Calculated properties

Calculations on Ag2BeGeS4 in I-4 with DFT-r2SCAN yield a shear elastic modulus of 22 GPa and a Young modulus of 60 GPa.
With DFT-r2SCAN, we obtain for Sc3Si5 in P-62m a shear elastic modulus of 78.5 GPa, a Young modulus of 187 GPa, a negative ratio of transverse to axial strain of 0.19, a ρ of 3.42 g/cm³, a bulk modulus B of 102 GPa and a universal anisotropy index A^U of 0.05.
Calculations on molybdenum trifluoride in R-3c with r2SCAN+U yield a shear elastic modulus of 20 GPa and a Young modulus of 48 GPa.
With DFT-r2SCAN, we obtain for Sc12Cu5In in Immm a shear elastic modulus of 37.2 GPa, a Young modulus of 95.7 GPa, a negative ratio of transverse to axial strain of 0.29, a ρ of 4.36 g/cm³, a bulk modulus B of 74.6 GPa and a universal anisotropy index A^U of 0.17.
With DFT-r2SCAN, we obtain for Cs3SrSiS4Br in P21/c a shear elastic modulus of 7 GPa and a Young modulus of 18 GPa.
Calculations on Mg19Al2V6O28 in R3 with r2SCAN+U yield a shear elastic modulus of 115 GPa and a Young modulus of 281 GPa.
With DFT-r2SCAN, we obtain for Ti6GaSb in Pm-3 a shear elastic modulus of 57 GPa and a Young modulus of 148 GPa.
With DFT-r2SCAN, we obtain for Hf4GaC2As in P-6m2 a shear elastic modulus of 107 GPa, a Young modulus of 262 GPa, a negative ratio of transverse to axial strain of 0.23, a ρ of 11.4 g/cm³, a bulk modulus B of 161 GPa and a universal anisotropy index A^U of 0.08.
With r2SCAN+rVV10, we obtain for Sr2YInTe5 in Cmc21 a shear elastic modulus of 19.1 GPa, a Young modulus of 48.6 GPa, a negative ratio of transverse to axial strain of 0.27, a ρ of 5.53 g/cm³, a bulk modulus B of 34.9 GPa and a universal anisotropy index A^U of 0.35.
Calculations on Ca2AlRhO6 in P21/c with DFT-r2SCAN yield a shear elastic modulus of 92.4 GPa, a Young modulus of 238 GPa, a negative ratio of transverse to axial strain of 0.29, a ρ of 4.77 g/cm³, a bulk modulus B of 188 GPa and a universal anisotropy index A^U of 0.09.
In the lab, ScVO4 (I41/amd) shows a density of 3600 kg/m³. In the lab, ScVO4 (zircon, I41/amd) shows a bulk modulus of 178 GPa (300 K, high-pressure powder XRD). With DFT-r2SCAN, we obtain for scandium vanadate in Cmcm a shear elastic modulus of 50.3 GPa, a Young modulus of 128 GPa, a negative ratio of transverse to axial strain of 0.27, a ρ of 3.40 g/cm³, a bulk modulus B of 85.3 GPa and a universal anisotropy index A^U of 0.48.
With r2SCAN+rVV10, we obtain for Sr5SnS6 in C2/m a shear elastic modulus of 33.7 GPa, a Young modulus of 84.1 GPa, a negative ratio of transverse to axial strain of 0.25, a ρ of 3.86 g/cm³, a bulk modulus B of 55.5 GPa and a universal anisotropy index A^U of 0.86.
With DFT-r2SCAN, we obtain for CaGd4O7 in P-1 a shear elastic modulus of 51.2 GPa, a Young modulus of 136 GPa, a negative ratio of transverse to axial strain of 0.33, a ρ of 7.23 g/cm³, a bulk modulus B of 130 GPa and a universal anisotropy index A^U of 0.70.
With DFT-r2SCAN, we obtain for LiGaSnF6 in P312 a shear elastic modulus of 22.6 GPa, a Young modulus of 60.8 GPa, a negative ratio of transverse to axial strain of 0.35, a ρ of 4.35 g/cm³, a bulk modulus B of 65.7 GPa and a universal anisotropy index A^U of 1.9.
Calculations on SrBiO2Cl in I4mm with r2SCAN+rVV10 yield a shear elastic modulus of 27 GPa and a Young modulus of 68 GPa.
With DFT-r2SCAN, we obtain for MnNiAs6 in C2/m a shear elastic modulus of 59.9 GPa, a Young modulus of 134 GPa, a negative ratio of transverse to axial strain of 0.12, a ρ of 6.27 g/cm³, a bulk modulus B of 58.6 GPa and a universal anisotropy index A^U of 0.09.